Simulation summary

crystal; symmetry; case; method; remark; result; measured
ScCuAg; #129; -; r2SCAN; -; "mean Bader charge on scandium atoms 1.55 e; mean Bader charge on copper atoms -0.79 e; mean Bader charge on silver atoms -0.76 e"; -
CH₃NH₃AsO₂·H₂O; #4; -; r2SCAN + spin-orbit coupling; -; "energy separation of the spin-split valence bands 0.00 meV; energy separation of the spin-split conduction bands 22 meV"; -
film of Re(0001) [P6₃/mmc] on LaMg(111) [Pm3̄m]; -; -; r2SCAN+rVV10; -; "work of separation per unit area 2.93 J m-2; shortest nearest-neighbor distance across the interface 2.70 angstrom; Φ(film) − Φ(substrate) 1.55 eV"; -
MnGeO; #1; -; r2SCAN; -; net magnetic moment μ 0.00 μB per atom; -
CsPbSeF; #166; -; r2SCAN+rVV10 shifted to the HSE06 gap; -; "static index of refraction (electronic only) 2.38; electronic contribution to the dielectric constant 5.67; refractive index at 589 nm 2.71; long-wavelength birefringence 0.372; optical birefringence at 589 nm 0.671; direct absorption onset at α = 1 μm⁻¹ 2.57 eV"; -
La₈Ru₂C; #12; -; r2SCAN; -; "La 5d PDOS at E_F (states/eV/La atom) 0.91; La 4f PDOS at E_F (states/eV/La atom) 0.078; Ru 4d PDOS at E_F (states/eV/Ru atom) 0.38; C 2p PDOS at E_F (states/eV/C atom) 0.20"; -
Fr2MnCdBrCl5; Cm; -; PBEsol; -; volume 30.1 Å3/atom; -
HfCuAl₂; #63; -; r2SCAN; -; "Cu–Al nearest-neighbor distance 2.48 angstrom; Hf–Cu nearest-neighbor distance 2.81 angstrom"; -
Ti₅Ru₆; #71; +2% biaxial strain in the (100) plane; PET-OMAD-S (machine-learned potential); -; "strain-induced change in total energy 9.250 meV per atom; average in-plane normal stress (+ tensile, − compressive) 4.993 GPa"; -
KBa₂Y(CN₂)₄; #89; -; PBEsol, at the ground state's structure; -; estimated energy separation from the Ce³⁺ 5d state to the conduction band minimum 0.25 eV; -
CdZn₃S₄; #115; -; HSE06; -; lowest zone-center optical phonon frequency (negative if imaginary) 58.62 1/cm; -
COS; #160; at 0.5 GPa; LDA; without LO-TO splitting; maximum zone-center phonon frequency (no LO-TO splitting) 2032 1/cm; COS (R3m): highest zone-centre phonon = 2004 cm⁻¹ (film, 65 K, infrared transmission at normal incidence)
Pd2PtSn; P4/mmm; -; HSE06; -; calculated electronic band gap E_g with SOC included 0.00 eV; -
SrCa₂Ni₂; #15; -; r2SCAN; -; "Sr 4d PDOS at E_F (states/eV/Sr atom) 0.47; Ca 3d PDOS at E_F (states/eV/Ca atom) 0.39; Ni 3d PDOS at E_F (states/eV/Ni atom) 0.72"; -
Ca₅Te₄Se; #71; at 600 K; r2SCAN+rVV10; -; "lattice thermal conductivity (κ_l) along [100] 3.4 W/m·K; LTC along the b-axis 3.8 W/m·K; c-axis lattice thermal conductivity 2.8 W/m·K"; -
Ba₃As₂S₈; #164; -0.75% biaxial strain in the (0001) plane; HSE06; -; calculated VBM–CBM gap 2.26 eV; -